{"formula": "As-doped ZnTe (10^19.25 cm⁻³) grown at 1000 °C with an anion share of 0.5", "xc": "HSE (33% exchange) with PBEsol spin-orbit shift", "acceptor ionization energy [eV]": 0.0481}
{"formula": "CsSr₄Pt₂Ag₂", "sg": "Immm, No. 71", "xc": "PBE", "cell volume per atom [A^3/atom]": 36}
{"formula": "HfZrCN", "sg": "P3m1, No. 156", "case": "constrained to the HfNbCN lattice", "xc": "PBEsol", "ab-plane electron-phonon resistivity at 300 K [μΩ cm]": 25.35, "ρph(300 K) along c [μΩ cm]": 12.99, "λe-ph": 0.432, "mean free path of electrons at 300 K [nm]": 7.774}
{"formula": "VFeP₂", "sg": "P6₃/mmc, No. 194", "xc": "r2SCAN", "volumetric mass density [g/cm³]": 5.45, "E_compound − E_competing phases [meV per atom]": 107, "atomization energy per atom [eV per atom]": 4.60, "Fermi-level density of states [per eV per atom]": 0.55}
{"formula": "V₂Mn₂Fe", "sg": "P4/nmm, No. 129", "xc": "r2SCAN", "volumetric mass density [g/cm³]": 6.60, "E_compound − E_competing phases [meV per atom]": 35, "atomization energy per atom [eV per atom]": 4.24, "Fermi-level density of states [per eV per atom]": 0.42}
{"formula": "AgCo₈S₈", "sg": "Fm3̄m, No. 225", "xc": "r2SCAN", "volumetric mass density [g/cm³]": 5.27, "E_compound − E_competing phases [meV per atom]": 118, "atomization energy per atom [eV per atom]": 4.15, "Fermi-level density of states [per eV per atom]": 0.57}
{"formula": "In₃I₂Br", "sg": "P6̄m2, No. 187", "xc": "revPBE", "computed lowest direct band-gap energy E_dir [eV]": 1.167}
{"formula": "CdSnSeBr₂", "sg": "Cmcm, No. 63", "case": "gap: G0W0, wavelength: 589, thickness: 500", "xc": "r2SCAN+rVV10 with independent particles and G0W0's gap, where absorption reaches 1 per μm", "remark": "by direct transitions alone, 0.18 eV above the indirect gap", "photon energy at α = 1 × 10⁴ cm⁻¹ [eV]": 3.46}
{"formula": "IrAg", "sg": "P-6m2", "case": "on the lattice of IrCu", "xc": "r2SCAN", "ρph(300 K) along c [μΩ cm]": 16.36, "mean free path of electrons at 300 K [nm]": 5.086}
{"formula": "Li₅BO₄", "sg": "P2₁/m, No. 11", "xc": "r2SCAN+rVV10", "cell volume per atom [A^3/atom]": 8}
{"formula": "zinc-blende ZnSe", "sg": "F-43m", "case": "+0.75% biaxial strain in the (001) plane", "xc": "PET-MAD-S 1.6 (machine-learned potential)", "average lattice thermal conductivity at 300 K [W/mK]": 20.57, "in-plane (⊥ c) lattice thermal conductivity at 300 K [W/mK]": 20.46, "lattice thermal conductivity parallel to c (300 K) [W/mK]": 20.81, "κl,avg (300 K, no isotope scattering) [W/mK]": 21.94, "measured": "unstrained ZnSe (F-43m): thermal conductivity = 17.68 W/(m K) (295 K, photopyroelectric diffusivity and effusivity), thermal conductivity = 19 W/(m K) (300 K); unstrained ZnSe (cubic, F-43m): thermal conductivity = 18 W/(m K) (single crystal)"}
{"formula": "HfZrTiN₃", "sg": "I4mm, No. 107", "xc": "vdW-DF-cx", "D(E) averaged from about 0.2 eV below to about 0.2 eV above EF [states/eV per atom]": 0.339}
{"formula": "LaRu₂Ge₂", "sg": "I4/mmm, No. 139", "case": "constrained to the LaMn₂Ge₂ lattice", "xc": "AM05", "D(E) averaged from about 0.2 eV below to about 0.2 eV above EF [states/eV per atom]": 0.666}
{"formula": "Sr₂Ta₂O₇", "sg": "Cmcm, No. 63", "xc": "r2SCANh", "enthalpy of formation [eV per atom]": -3.3}
{"formula": "NbMo₃", "sg": "P4/mmm, No. 123", "xc": "PBEsol", "lowest zone-center optical phonon frequency (negative if imaginary) [cm^-1]": 170.6, "ab-plane electron-phonon resistivity at 300 K [μΩ cm]": 4.392, "ρph(300 K) along c [μΩ cm]": 4.614, "λe-ph": 0.276, "mean free path of electrons at 300 K [nm]": 18.22}
{"formula": "CuTaN2", "sg": "P21/m", "xc": "r2SCAN", "total magnetic moment per atom [μB/atom]": 0.0}
{"formula": "Tl₂PdBr₂Cl₂", "sg": "Cmmm, No. 65", "xc": "r2SCAN+rVV10", "volumetric mass density [g/cm³]": 5.68, "E_compound − E_competing phases [meV per atom]": 10, "atomization energy per atom [eV per atom]": 2.97}
{"formula": "Dy2Tl5In", "sg": "P4/mmm", "xc": "r2SCAN", "volumetric mass density [g/cm³]": 11.68, "E_compound − E_competing phases [meV per atom]": -1, "Fermi-level density of states [per eV per atom]": 0.45}
{"formula": "Heusler ScPt₂Al", "xc": "r2SCAN", "cell volume per atom [A^3/atom]": 16}
{"formula": "RbGeICl₂", "sg": "Cm, No. 8", "xc": "r2SCAN+rVV10", "enthalpy of formation [eV per atom]": -1.3}
{"formula": "RbNa₅", "sg": "P3̄m1, No. 164", "xc": "MACE-MPA-0 (machine-learned potential)", "cell volume per atom [A^3/atom]": 45}
{"formula": "SrGeTeO₆", "sg": "P312, No. 149", "xc": "r2SCAN+rVV10", "enthalpy of formation [eV per atom]": -2.0}
{"formula": "Os2SbAsTe2", "sg": "P21", "xc": "r2SCAN", "volumetric mass density [g/cm³]": 10.79, "E_compound − E_competing phases [meV per atom]": 102, "atomization energy per atom [eV per atom]": 4.47}
{"formula": "Ta₃AlC", "sg": "Pm3̄m, No. 221", "xc": "PBEsol", "bulk modulus [GPa]": 220}
{"formula": "Y₃IrPd₂Tl₃", "sg": "P6̄, No. 174", "xc": "r2SCAN", "computed E_gap [eV]": 0.0}
{"formula": "AgSiAsTe", "sg": "I2₁2₁2₁, No. 24", "xc": "r2SCAN+rVV10", "shear modulus G [GPa]": 22, "Young's modulus [GPa]": 59}
{"formula": "pyrite-type RhSe₂", "xc": "PBEsol", "volumetric mass density [g/cm³]": 8.058, "average nearest-neighbor distance ⟨dNN⟩ [Å]": 2.485, "a-axis lattice constant [Å]": 5.991, "mean bond length between the Rh site and its 6 nearest neighbours [Å]": 2.485, "measured": "density = 8.012 g/cm³ (pyrite, powder, X-ray density), a = 6.002 Å (pyrite)"}
{"formula": "MgCdZnO₃", "sg": "Cm, No. 8", "xc": "HSE03", "computed lowest direct band-gap energy E_dir [eV]": 2.191}
{"formula": "Ni₆Al₂B", "sg": "Fm3̄m, No. 225", "xc": "r2SCAN", "cell volume per atom [A^3/atom]": 11}
{"formula": "LuZr₂Pt₂", "sg": "P4₂/mnm, No. 136", "xc": "r2SCAN", "volumetric mass density [g/cm³]": 12.16, "atomization energy per atom [eV per atom]": 6.38, "Fermi-level density of states [per eV per atom]": 0.91}
{"formula": "MgPtSi", "sg": "Pnma, No. 62", "xc": "r2SCAN", "flat-surface solar absorptance [%]": 42, "−ε′/ε″ (633 nm)": 0.34, "reflectivity R(λ = 633 nm) [%]": 62, "visible light transmission (VLT) at 10 nm film thickness [%]": 33}
{"formula": "antifluorite Na₂S", "sg": "Fm3̄m, No. 225", "xc": "LDA", "cell volume per atom [A^3/atom]": 22, "measured": "volume = 23.39 Å³/atom (diffraction)"}